| Crystal | Space group | Case | Functional | Calculated bandgap energy [eV] | observed |
|---|---|---|---|---|---|
| V2Ru2Ga | Cmcm | (010) surface, 10.6 Å film | WC | 0.00 | - |
| monoclinic KFeBP2O8(OH) | P21/c | - | r2SCAN+U | 3.06 | - |
| monoclinic Ti8C4Bi | C2/m | - | r²SCAN | 0.00 | - |
| orthorhombic Cs2TeBr | Cmcm | - | HSE06 | 0.00 | - |
| ZnMoO4 | P2/c | (001) surface, 9.7 Å film | HSEsol | 4.62 | bulk ZnMoO4 (wolframite, P2/c): band gap 3.22 eV |
| hexagonal CeNi5Sn | P63/mmc | - | HSE06 | 0.00 | - |
| hexagonal Zr2PdAl3 | P63/mmc | (10-10) slab, slab thickness = 4.6 Å | HSE06 | 0.00 | - |
| triclinic Y2CuGe4O12 | P-1 | - | r2SCAN+U | 2.65 | - |
| zincblende magnesium telluride | - | +1.6% [001] uniaxial strain | HSE06 | 3.21 | unstrained MgTe (F-43m): band gap 3.6 eV |
| hexagonal ordered Ba0.875Sr0.125O | P-6m2 | - | PBEsol+D3(BJ) | 2.35 | - |
| tetragonal scandium monotelluride (ScTe) | P4/nmm | - | HISS | 0.00 | - |
| tetragonal Ba3LaN4 | I4/mmm | - | optB86b-vdW | 0.00 | - |
| Na3AuO | Pm-3m | - | r²SCAN | 1.36 | - |
| orthorhombic Fe2Sn | Pnma | - | HSE06 | 0.00 | - |
| CsSb2F7 | C2/c | - | HSE06 | 5.75 | - |
| tetragonal MoIrRu3Ni3 | P-4m2 | - | HSE06 | 0.00 | - |
| WMo4S5Se5 | Cm | sheet, 2 layers | HSE06+D3(BJ) | 1.65 | - |
| orthorhombic LiO2Br | Cmcm | using the LiO2Cl cell parameters | DD-RSH-CAM | 4.66 | - |
| cubic Cs6CdBr8 | Fm-3m | - | HSE06 | 4.52 | - |
| B19 MoRh | - | - | HSE03 | 0.00 | MoRh (phase not stated): band gap 0 eV (a metal, no gap) |
| Ga5O6N | P63mc | - | evGW0 | 4.90 | - |
| orthorhombic Ti6TeSe5 | Cmm2 | - | r2SCAN+D3(BJ) | 0.00 | - |
| NiZr2Te4 | Pm | no spin | r²SCAN | 0.00 | - |
| HgMoO4 | C2/c | +0.8% uniaxial strain along [100] | WC | 1.75 | - |